Simulation summary

r2SCAN+U predicts that Na2VOF4 (space group C2/c) has an elastic constant (C44) of 16.4 GPa, an elastic constant (C55) of 27.7 GPa, an elastic constant (C66) of 8.7 GPa, an elastic constant (C15) of 0.7 GPa, an elastic constant (C25) of -4.1 GPa and an elastic constant (C35) of -6.2 GPa.
r2SCAN with HSE06 band edges gives a Zr(La) center in BaLa2PtO5 (space group P4/mbm) (remark: further charges may be stable) a transition level above valence band (+1/-1) of 2.74 eV, a transition level below conduction band (+1/-1) of 0.93 eV, a transition level above valence band (-1/-3) of 2.87 eV and a transition level below conduction band (-1/-3) of 0.80 eV.
r²SCAN predicts that Ni2AuGa2 (space group P4/mbm) has a field gradient Vzz (Ni) of -0.67 ×10²¹ V/m², a field gradient's asymmetry (Ni) of 0.82, a quadrupole coupling size (Ni) of 2.63 MHz, a highest NQR line (Ni) of 1.46 MHz, a field gradient Vzz (Ga) of -7.02 ×10²¹ V/m² and a field gradient's asymmetry (Ga) of 0.91.
BEEF-vdW predicts that IrIn2 (space group Fm-3m) (lattice parameters set to IrPb2 values) has a calculated band gap of 0.00 eV.
r2SCAN with HSE06 band edges gives a V(Na) center in double perovskite Cs2NaScF6 (at the chemical potential limit most favorable to the defect) (remark: further charges may be stable) a formation energy with Fermi level in mid gap of -1.33 eV.
full matrix elements in PBEsol, on HSE06's bands predicts that GaP has an electron mobility from full matrix elements of 320 cm²/(V s) and a hole mobility from full matrix elements of 290 cm²/(V s).
MACE-MPA-0 (machine-learned potential) gives Ti4InAl (space group P-6m2) a formation energy of -0.21 eV per atom.
r2SCAN with hybrid band edges gives an Y0.6Al0.4O1.5 gate dielectric on GaN (remark: a learned potential made the glass; this method failed a lab check: barrier for electrons) an electron barrier of 1.86 eV.
r²SCAN predicts that CaPt2Sn4 (space group Pnma) has a plasma frequency of 3.30 eV, a rms Fermi velocity of 4.61 ×10⁵ m/s, a resistivity times mean free path of 23.6 ×10⁻¹⁶ Ω m², a lowest plasma frequency of 2.81 eV, a highest plasma frequency of 3.88 eV and a resistivity times mean free path along best axis of 17.9 ×10⁻¹⁶ Ω m².
HSE gives a Zr(Bi) center in BiPS4 (space group Ibca) (Wyckoff position 8e at (0, 0.25, 0.11)) (remark: further charges may be stable) a transition level above valence band (+1/0) of 2.19 eV and a transition level below conduction band (+1/0) of 0.10 eV.
MS0 gives Ca4H6BrCl (space group C2/m) (-3% uniaxial strain along [010]) a calculated smallest direct gap of 2.750 eV.
MACE-MPA-0 (machine-learned potential) gives corderoite (Hg3S2Cl2) (space group I213) a volume of 27.7 Å³ per atom. Measurements on Hg3S2Cl2 (I213) find a volume of 25.52 Å³/atom (diffraction).
r2SCAN+rVV10 predicts that Cs3La2ScSe6 (space group C2/m) has a field gradient Vzz (La) of 5.70 ×10²¹ V/m², a field gradient's asymmetry (La) of 0.06, a quadrupole coupling size (La) of 28.4 MHz, a highest NQR line (La) of 6.08 MHz, a field gradient Vzz (Sc) of 0.24 ×10²¹ V/m² and a field gradient's asymmetry (Sc) of 0.53.
r²SCAN gives Pd4InSb (space group Pnma) a states at the Fermi level per eV per atom of its element (Pd 4d) of 0.15, a states at the Fermi level per eV per atom of its element (In 5s) of 0.071, a states at the Fermi level per eV per atom of its element (In 5p) of 0.27, a states at the Fermi level per eV per atom of its element (Sb 5s) of 0.065 and a states at the Fermi level per eV per atom of its element (Sb 5p) of 0.31.
r²SCAN gives Ag8TiSe6 (space group Pmn21) a nearest neighbours (Ti–Se) of 2.40 Å and a nearest neighbours (Ag–Se) of 2.56 Å.
r2SCAN shifted to the HSE06 gap gives cerussite (PbCO3) (space group Pnma) a refractive index at long wavelengths of 1.96, an electronic permittivity of 3.86, a refractive index at 589 nm of 2.01, a birefringence at long wavelengths of 0.234, a birefringence at 589 nm of 0.256 and a Abbe number of 31. Experimentally, it has a refractive index of 2.08 (cerussite, at 589 nm) and a size of the birefringence of 0.274 (cerussite, single crystal, natural gem mineral).
r²SCAN predicts that TiNbC2 (space group R-3m) has a shear modulus of 210 GPa and a Young's modulus of 507 GPa.
v2-sregTM gives C8H6N2O2Te4 (space group P-1) a density of states within about 0.4 eV of the Fermi level of 0.092 states/eV per atom.
r2SCAN+rVV10 gives the CuInTeS (101) surface (space group I212121) (S termination above In, from the bulk band edges) a surface electron affinity of 5.07 eV.
GFN1-xTB (tight binding) gives Ge5Si2C (space group P3m1) (remark: without LO-TO splitting) a highest zone-center phonon of 693 cm⁻¹.
HSE predicts that Sc3Sb2Se (space group Immm) (-3.6% uniaxial strain along [100]) (remark: without LO-TO splitting) has a highest zone-center phonon of 254 cm⁻¹.
HISS predicts that CaBiO3 (space group R3) (at 5 GPa) has a calculated band gap of 3.76 eV.
r²SCAN gives the Zr3TiVN5 (010) surface (space group Imm2) (thickness t = 4.4 Å) (remark: not the ground state) a surface energy of 1.53 J/m².
HSE12 gives the SrO3 (100) surface (space group Aea2) (thickness t = 8.8 Å) a calculated smallest direct gap of 5.046 eV.